DFT results

Q: What does r²SCAN give for Sr(OH)F in Pmn21?
A: The volume per atom is 14.6 Å^3/atom.

Task: estimate the r2SCAN+rVV10 result for SbO$_2$ in No. 155.
Answer: volume per atom 13.9 Å^3/atom
In experiments on SbO2 (Pna21), the volume is 12.90 Å³/atom (diffraction).

Q: What does r2SCAN+rVV10 and r2SCAN give for AuLaSrSe$_3$ in No. 63?
A: The strongest IR peak position is 128 1/cm, the intensity of the strongest IR band is 333 km/mol, the total IR intensity is 1295 km/mol and the max. polar LO freq. is 197 1/cm.

Q: What does dielectric-dependent PBE0 give for amorphous Sc0.7Sr0.3O1.35 on GaN (remark: a learned potential made the glass)?
A: The computed insulator bandgap E$_g$ is 5.523 eV.